Computed values

crystal  symmetry  system  method  remark  result  expt.
Ge<sub>2</sub>In<sub>6</sub>Pt  P-62m, #189  -  DFT (r2SCAN)  -  states at the Fermi level per eV per atom of its element (Pt 5d) 0.22; states at the Fermi level per eV per atom of its element (In 5s) 0.16; states at the Fermi level per eV per atom of its element (In 5p) 0.21; states at the Fermi level per eV per atom of its element (Ge 4s) 0.095; states at the Fermi level per eV per atom of its element (Ge 4p) 0.41  -
Ni<sub>3</sub>V  Fmmm, #69  -  DFT-PBEsol  -  volume 10.8 Å³ per atom  Ni3V (I4/mmm): volume 11.14 Å³/atom (diffraction)
Mg6SnO8  Fm-3m  -  DFT (r2SCAN)  -  nearest neighbours (Sn–O) 2.04 Å; nearest neighbours (Mg–O) 2.13 Å  -
GaMg<sub>5</sub>  R32, #155  -  DFT (r2SCAN)  -  computed band gap 0.00 eV  -
Pt<sub>2</sub>YZn  P4/mmm, #123  neutral Pt antisite on the Y site, 32-atom cell  DFT (r2SCAN)  -  mean outward shift of the defect site's first shell of neighbours -0.020 Å; largest shift of a host atom 0.203 Å  -
tetragonal InTe<sub>2</sub>Tl  -  -  r2SCAN+rVV10  -  formation energy -0.48 eV per atom  -
GaPd<sub>3</sub>Sn<sub>2</sub>  Cmcm, #63  -  DFT (r2SCAN)  -  unscreened plasma energy of free electrons 6.05 eV; least unscreened plasma energy over polarisations 5.50 eV; lowest plasmon 11.59 eV; plasmonic quality −ε1/ε2 at 633 nm 0.82; sunlight absorbed by an opaque piece 32 %; daylight through a 10 nm film 34 %  -
BaLu<sub>4</sub>O<sub>8</sub>Pb  Amm2, #38  +1.5% biaxial strain in the (001) plane  DD-PBE0+SOC  -  computed band gap 4.45 eV  -
B<sub>2</sub>H<sub>8</sub>Sr  Pbcn, #60  electrons in the conduction band  HSE06 + SOC  -  Seebeck coefficient at 600 K (doping 1e+18 per cm³) -668 μV/K; Seebeck coefficient at 600 K (doping 1e+19 per cm³) -471 μV/K; Seebeck coefficient at 600 K (doping 1e+20 per cm³) -278 μV/K; Seebeck coefficient at 600 K (doping 1e+21 per cm³) -113 μV/K  -
GaMg<sub>2</sub>SrZn  I4mm, #107  -  DFT (r2SCAN)  -  absorption of a small sphere in water (400 to 700 nm) 23 μm²/μm³; absorption of a small sphere in water (700 to 1350 nm) 5.4 μm²/μm³  -
CaPd4Ag2  I4/mmm  -  DFT (r2SCAN)  -  colour CIELAB (L*) 75; colour CIELAB (a*) 1; colour CIELAB (b*) 4; colour CIELAB (C*) 4  -
D0a AlCu<sub>3</sub>  -  dilute Zr dopant  DFT (r2SCAN)  it replaces Al  heat of solution at saturation 1.22 eV; change of volume 9.4 Å³ per solute atom  -
SrCa5P3At3  Cm  at 3 GPa  DFT-PBEsol  -  lowest optical phonon at the zone centre (negative if imaginary) 57.71 cm⁻¹; mean electronic relative permittivity 6.984; long-wavelength refractive index (mean over directions) 2.643  -
BaSnSr  F-43m, #216  -  DFT (r2SCAN)  -  computed band gap 0.52 eV  -
Sr3Rh7Ga2  R-3m  -  DFT (r2SCAN)  -  interband ε2 (0.5 eV) 74; interband ε2 (0.75 eV) 58; interband ε2 (1 eV) 66; interband ε2 (1.25 eV) 49; interband ε2 (1.5 eV) 34; interband ε2 (2 eV) 21  -
As<sub>3</sub>Bi<sub>3</sub>Nb<sub>4</sub>Ta<sub>2</sub>  Cm, #8  +3% biaxial strain in the (100) plane  DFT (r2SCAN)  -  longest distance from Nb to its first shell of neighbours 2.895 Å; strain normal to the (100) plane -2.914 %  -
AsGaInN  Pmn2<sub>1</sub>, #31  -3% biaxial strain in the (001) plane, other dimensions held  DFT-PBEsol  -  lowest optical phonon at the zone centre (negative if imaginary) 59.83 cm⁻¹  -
GaPt<sub>2</sub>SbZr<sub>2</sub>  I-42d, #122  Te atom occupying a Sb lattice site  r2SCAN with HSE06 band edges  -  transition level above valence band (+1/0) 1.37 eV; transition level below conduction band (+1/0) 0.03 eV  -
AlAu<sub>2</sub>Cu<sub>3</sub>  Cmmm, #65  -  DFT (r2SCAN)  -  permittivity at 633 nm (ε1) -15; permittivity at 633 nm (ε2) 6.2  -
Mo<sub>x</sub>W<sub>1−x</sub>Se<sub>2</sub> (x = 0.75)/HfNCl van der Waals heterostructure  -  -  r2SCAN+rVV10  -  binding energy 14.62 meV/Å²; spacing 3.489 Å; interface dipole 0.08 eV  -
Al<sub>2</sub>Ba<sub>3</sub>Bi<sub>4</sub>  C2/c, #15  -  r2SCAN+rVV10 shifted to the HSE06 gap  -  computed onset above band gap 0.41 eV; onset of direct absorption at 10 per μm 1.38 eV; direct absorption at 589 nm 30 per μm; efficiency of an ideal solar cell 0.5 μm thick by direct absorption 20.1 %  -
HfMgPt<sub>14</sub>  P4/mmm, #123  neutral vacant Pt site (site 4 of 5), 32-atom cell  DFT (r2SCAN)  -  density of states within about 0.4 eV of the Fermi level 0.972 states/eV per atom  -
Cu<sub>2</sub>Na<sub>2</sub>S<sub>4</sub>Zr  C2/m, #12  -  DFT (r2SCAN)  -  energy above hull 1 meV/atom; cohesive energy 4.27 eV/atom; density 3.91 g/cm³  -
SrHg2  Imma  (001) surface, ending in Sr over 2 Hg  DFT (r2SCAN)  -  surface energy 0.76 J/m²  -
P<sub>4</sub>Ru<sub>6</sub>Sc  P-6m2, #187  -  DFT (r2SCAN)  -  highest phonon frequency 452 cm-1; mean phonon frequency 240 cm-1; Debye temperature of the mean phonon frequency 460 K; widest phonon gap 25 cm-1; zero point energy 44.6 meV/atom; isochoric specific heat at 298 K 0.313 J/(g K)  -
In<sub>2</sub>Pd<sub>8</sub>Zr  C2/m, #12  -  DFT (r2SCAN)  -  electrons per atom (filled shells, Zr 4d) 2.7; band centre from the Fermi level (filled shells, Zr 4d) -3.12 eV; electrons per atom (filled shells, Pd 4d) 9.3; band centre from the Fermi level (filled shells, Pd 4d) -2.90 eV; electrons per atom (filled shells, In 5s) 1.1; band centre from the Fermi level (filled shells, In 5s) -6.35 eV  -
cubic CdS(100)/PbZrO<sub>3</sub>(001)  -  -  r2SCAN+rVV10 with HSE06 band edges  -  valence offset (film less substrate) -0.42 eV; conduction offset (film less substrate) -1.85 eV  -
Cu3GeO4  R3m  (0001) surface  DFT (r2SCAN)  -  surface energy 0.64 J/m²  -
AlGa<sub>3</sub>Mn<sub>3</sub>Ni<sub>9</sub>  Pm-3m, #221  -  DFT (r2SCAN)  -  states at the Fermi level 0.63 per eV per atom  -
ZrCo2P2  P-3m1  -  hybrid DFT (HSE06)  -  density of states within about 0.2 eV of the Fermi level 0.460 states/eV per atom  -
2H-MoS<sub>2</sub>  P6<sub>3</sub>/mmc, #194  Au at an interstitial site  DD-RSH-CAM  -  transition level above valence band (+1/0) 1.25 eV; transition level below conduction band (+1/0) 0.22 eV; transition level above valence band (0/-1) 1.30 eV; transition level below conduction band (0/-1) 0.17 eV  -
monoclinic La<sub>2</sub>O<sub>5</sub>Si  -  hole carriers  HSE06 + SOC  -  highest power factor over relaxation time (300 K) 4.7 ×10¹⁰ W/(m K² s); highest power factor over relaxation time (600 K) 6.8 ×10¹⁰ W/(m K² s); highest power factor over relaxation time (900 K) 7.5 ×10¹⁰ W/(m K² s)  -